First-principles data

Crystal; Symmetry; System; expt.; Method; Remark; Result
rhombohedral silver bismuth diselenide; R-3m; -; -; HSE06+SOC; -; "conductivity-to-relaxation-time ratio (undoped, a direction, 300 K) 0.0020 ×10¹⁸ per Ω m s; conductivity-to-relaxation-time ratio (undoped, a direction, 600 K) 0.28 ×10¹⁸ per Ω m s; conductivity-to-relaxation-time ratio (undoped, a direction, 900 K) 1.9 ×10¹⁸ per Ω m s; c-axis electrical conductivity per relaxation time σ/τ of the undoped material at 300 K 0.00099 ×10¹⁸ per Ω m s; c-axis electrical conductivity per relaxation time σ/τ of the undoped material at 600 K 0.13 ×10¹⁸ per Ω m s; c-axis electrical conductivity per relaxation time σ/τ of the undoped material at 900 K 0.92 ×10¹⁸ per Ω m s"
cubic ZrTiMoPd; F-43m; -; -; r2SCAN meta-GGA; -; "real relative permittivity (n² − k²) at 633 nm -4.7; imaginary permittivity ε″ at 633 nm 25"
orthorhombic CaMo2O4; Pmmn; at 600 kelvin; -; r2SCAN+U; -; "lattice thermal conductivity 4.9 W/m-K; κL (isotopically pure) 5.0 W/m-K; lattice thermal conductivity of a polycrystal with 100 nm grains 3.9 W/m-K; phononic thermal diffusivity 1.7 mm²/s; isochoric heat capacity per unit volume 2.89 MJ/(m³ K); heat-capacity-weighted relative anharmonic linewidth (% of phonon frequency) 2.4"
orthorhombic SrLaAuTe2Se; Cmcm; -; -; r2SCAN+SOC; The undoped crystal's own electrons and holes change the coefficient by 10 μV/K or more up to 10¹⁸ per cm³ at 900 K, and the second set's often at heavier doping and lower temperature too. Those values hang on the gap, and on giving electrons and holes the same relaxation time. r2SCAN usually makes a gap too narrow; "undoped Seebeck coefficient at 600 K in the density-of-states scattering model -83 μV K⁻¹; undoped Seebeck coefficient at 900 K in the density-of-states scattering model -99 μV K⁻¹"
hexagonal ordered Ta0.5Nb0.5N; P-6m2; -; -; r2SCAN meta-GGA; -; "shear modulus 244 GPa; Young modulus 592 GPa"
CaClI; C2/m; -; -; HSE06+D3(BJ); -; calculated lowest direct band-gap energy E_dir 5.307 eV
orthorhombic Sc5ZrNi6; Cmmm; -; -; r2SCAN meta-GGA; -; "L* value 67; a* value 2; b* value -2; C* (CIELAB color) 3"
C8H18MnN16O6; P-1; -; -; r2SCAN+rVV10 shifted to the HSE06 gap; -; "direct absorption onset at α = 1 μm⁻¹ 3.32 eV; calculated onset–gap separation (E_onset − E_gap) 0.08 eV; direct absorption onset at α = 10 μm⁻¹ 4.59 eV; direct absorption coefficient at 589 nm 0.00 per μm; ideal solar cell efficiency for a 0.5 μm thick absorber with direct absorption only 0.9 %"
Ca2AlCrO5; Ima2; at 300 K; -; r2SCAN+U; -; "phononic part of the thermal conductivity for heat flow along the crystallographic a axis 4.5 W/m-K; κL,b 5.2 W/m-K; κL along c 5.3 W/m-K"
monoclinic InGa2N3; Cc; -; -; r2SCAN+SOC; The undoped crystal's own electrons and holes change the coefficient by 10 μV/K or more up to 10¹⁸ per cm³ at 900 K, and the second set's often at heavier doping and lower temperature too. Those values hang on the gap, and on giving electrons and holes the same relaxation time. r2SCAN usually makes a gap too narrow. HSE06 gives these bands a gap of 1.92 eV; "intrinsic Seebeck coefficient along the direction of highest electrical conductivity at 900 K -438 μV K⁻¹; 900 K undoped thermopower along the axis of second-highest σ -445 μV K⁻¹; intrinsic Seebeck coefficient along the least conductive principal axis at 900 K -483 μV K⁻¹"
tetragonal K2Sc2Bi2S; I4/mmm; -; -; r2SCAN+rVV10; -; "L* value 68; a* value -4; b* value -4; C* (CIELAB color) 5"
hexagonal Rb3AgF8; P63mc; -; -; r2SCAN meta-GGA; -; local magnetic moment on Ag -0.15 μB
Sr3Mg2; P4/mbm; K substituting for Sr (14-fold site), 1 in 24; -; DFT (PBEsol); -; energy of substitution 0.5 eV
orthorhombic Mn(SO2)2(AsF6)2; Fdd2; -; -; r2SCAN+U; -; "minimum S–O interatomic distance 1.43 angstrom; minimum As–F interatomic distance 1.71 angstrom; minimum Mn–F interatomic distance 2.13 angstrom"
HfZrFeCu; F-43m; -; -; r2SCAN meta-GGA; -; "L* value 75; a* value 2; b* value 5; C* (CIELAB color) 5"
monoclinic Sc2S3 (discandium trisulfide); C2/c; -; Sc2S3 (Fddd): band gap = 2.8 eV; HSE06 hybrid DFT; -; calculated bandgap energy 1.9 eV
cubic Ba2TiRuO6; Fm-3m; -; -; r2SCAN meta-GGA; -; formation enthalpy -2.7 eV per atom
orthorhombic MoRuSi; Pnma; -; -; r2SCAN meta-GGA; -; "Mo 4d PDOS per atom integrated over occupied states 5.2; centroid of the occupied Mo 4d PDOS (EF = 0) -2.71 eV; Ru 4d PDOS per atom integrated over occupied states 7.4; centroid of the occupied Ru 4d PDOS (EF = 0) -2.99 eV; Si 3p PDOS per atom integrated over occupied states 2.7; centroid of the occupied Si 3p PDOS (EF = 0) -4.24 eV"
anatase-type tantalum oxide nitride; -; -; -; r2SCAN meta-GGA; -; "NLO coefficient d_powder 26.2 pm/V; max. d_SHG (all polarizations parallel) 29.8 pm/V; Miller's ratio 0.142 pm/V"
triclinic V2P4S13; P-1; -; -; HSE06 hybrid DFT; -; calculated smallest direct band-gap energy Eg,dir 2.38 eV
half-Heusler TiPtGe (1 0 0); F-43m; a half-occupied layer of Pt termination above TiGe, from the bulk band edges; -; r2SCAN meta-GGA; -; CBM depth below vacuum 3.7 eV
monoclinic CaGeO3 (calcium metagermanate); C2/c; -; "CaGeO3 (GdFeO3-type perovskite, Pnma): bulk modulus = 194 GPa (isothermal, from high-pressure compression); CaGeO3 (Pnma): shear modulus = 109.5 GPa (ultrasonic interferometry with synchrotron X-rays); CaGeO3 (perovskite, Pnma): density = 5.17 g/cm³"; r2SCAN meta-GGA; -; "shear modulus 41.1 GPa; Young modulus 108 GPa; negative ratio of transverse to axial strain 0.31; ρ_calc 3.98 g/cc; modulus of hydrostatic compression 91.7 GPa; universal elastic anisotropy (AU) 1.7"
tetragonal Li3UN3; I4mm; -; -; HSE06 hybrid DFT; -; calculated bandgap energy 1.1 eV
hexagonal Zr3Fe3CuGe2; P-62m; -; -; r2SCAN meta-GGA; -; "plasma energy ħω_p 2.44 eV; r.m.s. Fermi speed 3.29 ×10⁵ m/s; ρλ 28.9 ×10⁻¹⁶ Ω m²; smallest principal plasma frequency 2.11 eV; ħω_p (max) 2.99 eV; best-axis ρλ 20.1 ×10⁻¹⁶ Ω m²"
CoScTe; F-43m; at 300 K; -; r2SCAN meta-GGA; -; "third-order force as a percentage of the second-order force for classical thermal displacements 14; percentage contribution of four-phonon processes to the scattering of heat-carrying phonons 5; tunnelling contribution as a percentage of thermal conductivity 0.00"
CsCl-type CaHg; Pm-3m; -; superconducting temperature = 1.6 K (B2 (CsCl type)); r2SCAN meta-GGA; -; "EPC constant λ 0.38; percentage of the electron-phonon coupling constant λ from the three lowest branches 76 %; superconducting critical temperature Tc 0.00 K; superconducting critical temperature Tc (anisotropic calculation) 0.12 K; phonon-enhanced Sommerfeld coefficient 3.5 mJ/(K² mol of formula units); DOS at EF summed over both spin channels 0.53 per eV per atom"
cubic CdHe2HfF6; Fm-3m; lattice parameters set to CdHe2TiF6 values; -; DFT-LDA; -; min. optical phonon freq. at Γ (imag. as negative) -126.8 cm-1
trigonal CsCdTlCl6; P312; -; -; MACE-MPA-0 (machine-learned potential); -; incompressibility 8 GPa
rhombohedral CuCrS2 (copper chromium disulfide); R3m; (11-20) surface, CuCrS2 termination above CuCrS2, from the bulk band edges; -; HSE06 hybrid DFT; -; CBM depth below vacuum 4.3 eV
trigonal ordered Ga0.875Al0.125Te; P3m1; -; -; r2SCAN+D3(BJ); -; V/N 31 Å³/atom
rhombohedral La8SnBi4Te3; R-3m; -; -; r2SCAN+rVV10; -; "L* value 66; a* value 1; b* value -1; C* (CIELAB color) 1"
tetragonal SrPt2Zn2; I4/mmm; -; -; r2SCAN meta-GGA; -; "average partial charge on strontium by Bader partitioning 1.45 e; average partial charge on platinum by Bader partitioning -1.13 e; average partial charge on zinc by Bader partitioning 0.41 e"